{"formula": "GaMn₂Mo", "sg": "Fm3̄m, No. 225", "xc": "PBEsol+DMFT", "γ [mJ/(mol K²)]": 52.72}
{"formula": "RuCo₂Sc₃", "sg": "P4/mmm, No. 123", "xc": "r2SCAN meta-GGA", "hull distance [meV/atom]": 9, "cohesive energy [eV/atom]": 5.03, "total DOS at the Fermi energy [per eV per atom]": 0.42, "bare electronic specific heat coefficient γ [mJ/(mol K²)]": 5.94, "density [g/cm3]": 6.20}
{"formula": "RuW₃", "sg": "Pm3̄m, No. 221", "xc": "PBEsol+DMFT", "γ [mJ/(mol K²)]": 9.280}
{"formula": "SnFeAg₂S₄", "sg": "I4̄2m, No. 121", "xc": "r2SCAN meta-GGA", "phonon contribution to the entropy (T = 50 K) [J/(mol K)]": 53.6, "phonon contribution to the entropy (T = 100 K) [J/(mol K)]": 118.4, "phonon contribution to the entropy (T = 200 K) [J/(mol K)]": 220.0, "phonon contribution to the entropy (T = 298 K) [J/(mol K)]": 290.4, "phonon contribution to the entropy (T = 600 K) [J/(mol K)]": 424.0, "phonon contribution to the entropy (T = 1000 K) [J/(mol K)]": 524.8, "experiment": "standard entropy 285.5 J/(mol K) (298 K, solid-state EMF)"}
{"formula": "Mg12In3Bi", "sg": "P4/mmm", "xc": "r2SCAN meta-GGA", "hull distance [meV/atom]": 21, "cohesive energy [eV/atom]": 1.99, "total DOS at the Fermi energy [per eV per atom]": 0.43, "bare electronic specific heat coefficient γ [mJ/(mol K²)]": 16.0, "density [g/cm3]": 3.88, "SOC-corrected formation energy [eV/atom]": -0.109}
{"formula": "Al₄Zn₄Ba₃", "sg": "I4̄3m, No. 217", "xc": "r2SCAN meta-GGA", "hull distance [meV/atom]": 52, "cohesive energy [eV/atom]": 2.63, "total DOS at the Fermi energy [per eV per atom]": 0.52, "bare electronic specific heat coefficient γ [mJ/(mol K²)]": 13.4, "density [g/cm3]": 4.68}
{"formula": "Ga₂In₂Au₄Sr₃", "sg": "P3̄m1, No. 164", "xc": "r2SCAN meta-GGA", "hull distance [meV/atom]": 67, "cohesive energy [eV/atom]": 3.32, "total DOS at the Fermi energy [per eV per atom]": 0.53, "bare electronic specific heat coefficient γ [mJ/(mol K²)]": 13.8, "density [g/cm3]": 8.31, "SOC-corrected formation energy [eV/atom]": -0.641}
{"formula": "VW4O12", "sg": "Fmmm", "xc": "r2SCAN+U", "hull distance [meV/atom]": 98, "total DOS at the Fermi energy [per eV per atom]": 0.07, "bare electronic specific heat coefficient γ [mJ/(mol K²)]": 2.7, "density [g/cm3]": 7.83, "Fermi-level DOS including spin-orbit effects [per eV per atom]": 0.07}
{"formula": "Nb₂TiSe₆", "sg": "C2/m, No. 12", "xc": "r2SCAN+rVV10", "hull distance [meV/atom]": 35, "cohesive energy [eV/atom]": 4.92, "total DOS at the Fermi energy [per eV per atom]": 0.56, "bare electronic specific heat coefficient γ [mJ/(mol K²)]": 11.97, "density [g/cm3]": 5.93}
{"formula": "Mo₂NbHf", "sg": "Fm3̄m, No. 225", "xc": "PBEsol+DMFT", "γ [mJ/(mol K²)]": 12.080}
{"formula": "Zn11Sn", "sg": "I41/amd", "xc": "r2SCAN meta-GGA", "hull distance [meV/atom]": 61, "cohesive energy [eV/atom]": 1.56, "total DOS at the Fermi energy [per eV per atom]": 0.21, "bare electronic specific heat coefficient γ [mJ/(mol K²)]": 6.0, "density [g/cm3]": 7.36, "SOC-corrected formation energy [eV/atom]": 0.062}
{"formula": "Mg2NiAg", "sg": "P4/mmm", "xc": "r2SCAN meta-GGA", "hull distance [meV/atom]": 86, "cohesive energy [eV/atom]": 2.83, "total DOS at the Fermi energy [per eV per atom]": 0.43, "bare electronic specific heat coefficient γ [mJ/(mol K²)]": 4.04, "density [g/cm3]": 5.61}
{"formula": "MoZnO₄", "sg": "P2₁/c, No. 14", "xc": "r2SCAN meta-GGA", "Cv (T = 50 K) [J/(mol K)]": 24.6, "Cv (T = 100 K) [J/(mol K)]": 57.0, "Cv (T = 200 K) [J/(mol K)]": 93.6, "Cv (T = 298 K) [J/(mol K)]": 112.8, "Cv (T = 600 K) [J/(mol K)]": 136.2, "Cv (T = 1000 K) [J/(mol K)]": 144.6}
{"formula": "GaCoRuTa", "sg": "F4̄3m, No. 216", "case": "(111) biaxial strain, ε = +2%", "xc": "PBEsol+DMFT", "γ [mJ/(mol K²)]": 18.900}
{"formula": "Zr₂MoO₁₂P₂", "sg": "Pbcn, No. 60", "xc": "r2SCAN meta-GGA", "Cv (T = 50 K) [J/(mol K)]": 54, "Cv (T = 100 K) [J/(mol K)]": 131, "Cv (T = 200 K) [J/(mol K)]": 231, "Cv (T = 298 K) [J/(mol K)]": 289, "Cv (T = 600 K) [J/(mol K)]": 371, "Cv (T = 1000 K) [J/(mol K)]": 403}
{"formula": "WVHf", "sg": "Imma, No. 74", "xc": "PBEsol+DMFT at 600 K with a fixed double counting", "DMFT magnetic-ion character of the band-edge states (lesser of the two edge values, 0 if there is no gap or a broad band defines it) [%]": 0.00, "electronic heat capacity coefficient by DMFT [mJ/(mol K²)]": 11.85}
{"formula": "NiSn with Fe on 4 of 10 Ni sites", "xc": "r2SCAN meta-GGA", "remark": "it fails the test of stability", "volume change on formation from the elements [%]": -7.87, "formation energy [eV/atom]": -0.0859, "energy relative to competing phases [eV/atom]": 0.0856}
{"formula": "scheelite-type ZnCaF₄", "xc": "r2SCAN, harmonic, at constant volume", "harmonic phonon specific heat C_ph at 298 K using the r2SCAN functional [J/(mol K)]": 129.0}
{"formula": "MoVTe4", "sg": "P-3m1", "case": "-1% biaxial strain in the (0001) plane", "xc": "PBEsol+DMFT", "γ [mJ/(mol K²)]": 19.458}
{"formula": "InZn₂AuSr", "sg": "Imm2, No. 44", "xc": "r2SCAN meta-GGA", "hull distance [meV/atom]": 46, "cohesive energy [eV/atom]": 2.57, "total DOS at the Fermi energy [per eV per atom]": 0.49, "bare electronic specific heat coefficient γ [mJ/(mol K²)]": 5.75, "density [g/cm3]": 7.87, "SOC-corrected formation energy [eV/atom]": -0.463}
{"formula": "TaMn2Ga", "sg": "Fm-3m", "xc": "PBEsol+DMFT", "γ [mJ/(mol K²)]": 45.00}
{"formula": "a-(Zr₀.₃₂Si₀.₁₇Te₀.₅₁)O₂", "xc": "r2SCAN+rVV10", "remark": "a learned potential made the glass", "vibrational entropy at 300 K [k_B per atom]": 2.50, "zero point energy E_ZP [meV/atom]": 70.8}
{"formula": "InAl2TiO6", "sg": "R32", "xc": "PET-MAD, harmonic, on a structure that the potential relaxed and DFT didn't", "ω_upper/ω_lower of the lowest phonon gap (MLIP, 1 if none)": 1, "MLIP zero-point energy E_ZPE [meV/atom]": 77.1, "MLIP vibrational entropy S_vib at 298 K [J/(mol K)]": 156}
{"formula": "La3Mg7Pd4", "sg": "C2/m", "xc": "r2SCAN meta-GGA", "hull distance [meV/atom]": 39, "cohesive energy [eV/atom]": 3.40, "total DOS at the Fermi energy [per eV per atom]": 0.60, "bare electronic specific heat coefficient γ [mJ/(mol K²)]": 19.7, "density [g/cm3]": 5.28}
{"formula": "ordered NbSe₀.₅S₀.₅", "sg": "Pmm2, No. 25", "case": "Pmm2 ordering, 50% unlike pairs", "xc": "PBEsol+DMFT", "γ [mJ/(mol K²)]": 3.208}
{"formula": "In₃AgMg₆", "sg": "P2₁/m, No. 11", "xc": "r2SCAN meta-GGA", "hull distance [meV/atom]": 36, "cohesive energy [eV/atom]": 2.14, "total DOS at the Fermi energy [per eV per atom]": 0.36, "bare electronic specific heat coefficient γ [mJ/(mol K²)]": 8.6, "density [g/cm3]": 4.59}
{"formula": "Sr2MgNi3Ge4", "sg": "P-4m2", "xc": "r2SCAN meta-GGA", "hull distance [meV/atom]": 75, "cohesive energy [eV/atom]": 3.92, "total DOS at the Fermi energy [per eV per atom]": 0.49, "bare electronic specific heat coefficient γ [mJ/(mol K²)]": 11.6, "density [g/cm3]": 6.00}
{"formula": "SiP₂O₇", "sg": "P2₁/c, No. 14", "xc": "r2SCAN meta-GGA", "Cv (T = 50 K) [J/(mol K)]": 7, "Cv (T = 100 K) [J/(mol K)]": 36, "Cv (T = 200 K) [J/(mol K)]": 100, "Cv (T = 298 K) [J/(mol K)]": 143, "Cv (T = 600 K) [J/(mol K)]": 206, "Cv (T = 1000 K) [J/(mol K)]": 231}
{"formula": "Sc6Ru5Pt", "sg": "Immm", "xc": "r2SCAN meta-GGA", "hull distance [meV/atom]": 0.0, "cohesive energy [eV/atom]": 5.85, "total DOS at the Fermi energy [per eV per atom]": 0.52, "bare electronic specific heat coefficient γ [mJ/(mol K²)]": 14.6, "density [g/cm3]": 8.17, "SOC-corrected formation energy [eV/atom]": -0.734}
{"formula": "V₄SrRb₂O₁₂", "sg": "P4/nbm, No. 125", "xc": "r2SCAN meta-GGA", "phonon contribution to the entropy (T = 50 K) [J/(mol K)]": 68, "phonon contribution to the entropy (T = 100 K) [J/(mol K)]": 175, "phonon contribution to the entropy (T = 200 K) [J/(mol K)]": 352, "phonon contribution to the entropy (T = 298 K) [J/(mol K)]": 483, "phonon contribution to the entropy (T = 600 K) [J/(mol K)]": 762, "phonon contribution to the entropy (T = 1000 K) [J/(mol K)]": 988}
{"formula": "Zn₂CuPt₃", "sg": "P4/mmm, No. 123", "xc": "r2SCAN meta-GGA", "hull distance [meV/atom]": 7, "cohesive energy [eV/atom]": 4.47, "total DOS at the Fermi energy [per eV per atom]": 0.28, "bare electronic specific heat coefficient γ [mJ/(mol K²)]": 4.02, "density [g/cm3]": 15.52, "SOC-corrected formation energy [eV/atom]": -0.458}
{"formula": "Ni₄CoPt", "sg": "Pmmm, No. 47", "case": "constrained to the MnCoNi₄ lattice", "xc": "PBEsol+DMFT", "γ [mJ/(mol K²)]": 98.10}